First-principles data

Crystal, Space group, Case, Functional, Remark, Result, experiment
La2Mg4RhPd, Amm2, -, r²SCAN, -, rigidity modulus 23.2 GPa; Young's modulus 61.0 GPa; Poisson's ratio σ 0.31; ρ_calc 5.18 g cm⁻³; bulk modulus (K) 54.6 GPa; Ranganathan–Ostoja-Starzewski anisotropy index 2.0, -
C20H32O6, C2, -, HSE, -, calculated smallest direct gap 5.59 eV; calculated band gap including spin-orbit coupling 5.52 eV, -
FeRuSi8, Cmmm, -, HSE, -, calculated E_gap 0.0 eV, -
TiGeO4, "Cm, monoclinic", -, r²SCAN, doubtful: two programs disagree under PBEsol, electron effective mass m* 4.45 m₀, -
Ga0.6875Al0.3125As–GaP0.8125As0.1875 heterointerface on GaAs(001), -, -, HSE06+SOC, -, CBM of GaP0.8125As0.1875 relative to Ga0.6875Al0.3125As -0.130 eV; VBM of Ga0.6875Al0.3125As relative to GaP0.8125As0.1875 0.0454 eV; calculated Eg(Al0.3125Ga0.6875As) 1.72 eV; calculated Eg(GaAs0.1875P0.8125) 1.63 eV, -
Ti5Li2N6, "R-3m, rhombohedral", -, GGA-PBEsol, -, formation energy per atom -1.6 eV per atom, -
defect chalcopyrite mercury gallium telluride, -, T/K = 600, r²SCAN+rVV10, -, 100 × F_cubic/F_harmonic at classical thermal displacements 29; % of heat-carrying phonon scattering from 4ph processes 21; percent of lattice heat conduction due to interband phonon tunneling 8, -
BaO (100) with a PtSe2 (0001) overlayer, -, -, r²SCAN+rVV10 with HSE06 band edges, this method failed a lab check: a barrier's change between two metals on one substrate, n-type SBH 2.46 eV; p-type SBH 0.77 eV, -
PdRb2C2, "P-3m1, trigonal", using the K2PdC2 cell parameters, evGW@r²SCAN, -, calculated E_gap 3.0 eV, "PdRb2C2 (P-3m1): optical gap = 2.77 eV (at the absorption edge's inflection point, at an unstated temperature, by diffuse reflectance, on a powder)"
D019 Ir3W(10-10) surface, -, film thickness 14.3 Å, r²SCAN+D3(BJ)-ATM, -, vacuum work function 5.1 eV, -
AlIn3PAs3, "R3m, rhombohedral", +3% axial strain along [1-100] at fixed cross-section, HSE, -, calculated Eg^dir 0.805 eV; energy difference ΔE with respect to the unstrained lattice 8.303 meV per atom; uniaxial stress (tension positive) 3.301 GPa, -
samarium formate, "R3m, rhombohedral", -, r²SCAN shifted to the HSE06 gap, -, ordinary index no at 589 nm (E ⊥ c) 1.73; refractive index along the c axis at 589 nm 1.71, -
ordered Sr0.5Ca0.5F2, "R-3m, rhombohedral", electron transport, HSE06+SOC, -, peak thermoelectric power factor per relaxation time at room temperature 3.1 ×10¹⁰ W/(m K² s); peak thermoelectric power factor per relaxation time at 600 K 8.5 ×10¹⁰ W/(m K² s); peak thermoelectric power factor per relaxation time at 900 K 15 ×10¹⁰ W/(m K² s), -
Al3CuLa3, "C2/m, monoclinic", -, r²SCAN, -, electronic DOS at the Fermi energy 0.65 per eV per atom, -
La6CO2N3, "C2/m, monoclinic", -, r²SCAN, -, ρ × λ (worst axis) 36.7 ×10⁻¹⁶ Ω m², -
CrNiK2Se4, "Fddd, orthorhombic", -, r²SCAN+SOC, -, m_orb(Ni) for M ∥ b 0.079 μB; local orbital moment on Ni for spin quantisation along the c axis 0.078 μB, -
UCs2Br2Cl4, "I4/mmm, tetragonal", -, r²SCAN+U shifted to the HSE06 gap, -, lowest photon energy with direct absorption coefficient α_dir ≥ 1 μm⁻¹ 4.25 eV; calculated onset–gap separation (E_onset − E_gap) 1.06 eV; lowest photon energy with direct absorption coefficient α_dir ≥ 10 μm⁻¹ 5.56 eV; absorption coefficient at 589 nm from direct transitions 0.00 per μm; photovoltaic efficiency limit of a 0.5 μm film from direct optical transitions 0.4 %, -
PdPb2Br6, "P21/c, monoclinic", hole transport, r²SCAN+SOC, "The undoped crystal's own electrons and holes change the coefficient by 10 μV/K or more up to 10¹⁸ per cm³ at 900 K, and the second set's often at heavier doping and lower temperature too. Those values hang on the gap, and on giving electrons and holes the same relaxation time. r2SCAN usually makes a gap too narrow. HSE06 gives these bands a gap of 2.34 eV", Seebeck coefficient α for a doping density of 1e+18/cm³ at room temperature 701 μV K⁻¹; Seebeck coefficient α for a doping density of 1e+19/cm³ at room temperature 502 μV K⁻¹; Seebeck coefficient α for a doping density of 1e+20/cm³ at room temperature 303 μV K⁻¹; Seebeck coefficient α for a doping density of 1e+21/cm³ at room temperature 100 μV K⁻¹, -
Al7Au3Lu, "R-3c, rhombohedral", -, r²SCAN, -, bulk modulus B0 115 GPa, -
PuRb2CsI8, "P2/m, monoclinic", -, r²SCAN+rVV10, -, calculated band gap including spin-orbit coupling 0.00 eV, -
scheelite lanthanum niobate, -, -, r²SCAN, without LO-TO splitting, highest-frequency Γ mode without LO–TO splitting 807 cm-1, "LaNbO4 (C2/c): highest zone-centre phonon = 803 cm⁻¹ (at room temperature, by Raman spectroscopy, on a polycrystal)"
NiBi17Y6O36(120) surface, "P1, triclinic", -, r²SCAN, perhaps lowered by a distortion, surface energy per unit area 0.4 J m⁻², -
Ba8Al10O41B12, "P-1, triclinic", -, r²SCAN, -, second-order elastic constant C44 30.8 GPa; second-order elastic constant C55 29.2 GPa; second-order elastic constant C66 53.9 GPa; second-order elastic constant C14 4.6 GPa; second-order elastic constant C15 11.0 GPa; second-order elastic constant C16 -6.9 GPa, -
CuGaOS, P21/c, "(110) surface, 8.9 Å film", HSE, -, calculated Eg^dir 2.375 eV, -